Simulation summary

Calculations on LiIrSe2 (space group P-3m1) with r2SCAN yield an atomic volume of 18.1 Å^3/atom.
With SOGGA, we obtain for ordered Ga$_{0.4}$Al$_{0.6}$P$_{0.4}$Sb$_{0.6}$ (space group R3m, no. 160) an atomic volume of 25.0 Å^3/atom.
With r2SCAN, we obtain for RbZn$_{2}$Sb$_{2}$ (space group P$\bar{3}$m1, no. 164) an atomic volume of 29.7 Å^3/atom.
With WC, we obtain for H$_{3}$GaNF$_{3}$ (space group Aem2, no. 39) an atomic volume of 9.0 Å^3/atom. In the lab, it shows a volume of 9.14 Å³/atom (diffraction).
With r2SCAN, we obtain for ordered Ba$_{0.5}$Sr$_{0.5}$RuO$_{4}$ (space group R$\bar{3}$, no. 148) an atomic volume of 16.3 Å^3/atom.
With PET-OMat-S (machine-learned potential), we obtain for Au$_{2}$GeSTe$_{2}$ (space group P3m1, no. 156) an atomic volume of 22.8 Å^3/atom.
Calculations on TiGeO$_{4}$ (space group I$\bar{4}$m2, no. 119) ((110) biaxial strain, ε = -1.2%) with HSE06 yield an atomic volume of 10.8 Å^3/atom.
With r2SCAN+rVV10, we obtain for Cu$_{4}$Sn$_{3}$Sb (space group P$\bar{6}$m2, no. 187) an atomic volume of 18.5 Å^3/atom.